First-principles data

compound & symmetry & system & experiment & functional & mean coefficient of linear thermal expansion at room temperature [ppm/°C] & mode-averaged Grüneisen parameter at room temperature & heat capacity at constant pressure (300 K) [J/(mol K)] & S at 298.15 K [J/(mol K)] \\
\hline
TaTiC$_2$ & P4/mmm & - & - & PET-OMAD-S (machine-learned potential) & 6.752 & 1.939 & 71.96 & 66.44 \\
zinc-blende InP & F-43m & at 2 GPa & InP (F-43m) at ambient pressure: linear thermal expansion coefficient = 4.6 10⁻⁶/K (300 K), Grüneisen parameter = 0.6 (high-temperature value, thermal expansion), standard entropy = 59.8 J/(mol K) (298.15 K, evaluated compilation); InP (cubic, F-43m) at ambient pressure: heat capacity = 45.44 J/(mol K) & PBEsol & 3.061 & 0.462 & 44.94 & 63.94 \\